{"compound": "WMoS3Te", "space_group": "P3m1", "system": "(0001)-plane biaxial strain: -3%", "method": "DFT-LDA", "computed smallest direct gap [eV]": 1.110}
{"compound": "Mg5CuSn3", "space_group": "P3m1", "method": "r2SCAN meta-GGA", "formation energy [eV per atom]": -0.12}
{"compound": "TiN: the TiN(001) surface with 2 O and 1 H added, and 1 N removed, structure a7152b", "method": "PBEsol", "energy from the start [eV]": -0.37}
{"compound": "B1 PbSe", "system": "+3.6% [001] uniaxial strain, lateral dimensions fixed", "experiment": "unstrained PbSe (cubic, Fm-3m): band gap 0.27 eV (300 K)", "method": "GW (G₀W₀@PBEsol)", "computed band gap [eV]": 0.68}
{"compound": "K3Cu3Sb2", "space_group": "R-3m", "method": "HSE06 hybrid DFT", "computed least direct gap [eV]": 1.82, "density [g/cm³]": 3.92}
{"compound": "ScRhSb", "space_group": "Pnma", "method": "r2SCAN meta-GGA", "net magnetic moment [μB per atom]": 0.00}
{"compound": "baddeleyite (ZrO2)", "experiment": "band gap 5.5 eV", "method": "HSEsol", "computed band gap [eV]": 5.15}
{"compound": "Hf3ZrN4", "space_group": "Pm-3m", "method": "r2SCAN meta-GGA", "computed band gap [eV]": 0.00}